## tetragonal Au2Ir (space group I4/mmm)
DFT-PBEsol results
volume: 16.0 Å³/atom

## α-zirconium (space group P6_3/mmc)
r2SCAN+rVV10 results
volume: 23.3 Å³/atom
expt.: volume = 23.28 Å³/atom (diffraction)

## orthorhombic Ni5V (space group Cmmm)
SevenNet-0 (machine-learned potential) results
volume: 11.0 Å³/atom

## hexagonal MgNY2 (space group P6_3/mmc)
PET-OMat-S (machine-learned potential) results
volume: 22.1 Å³/atom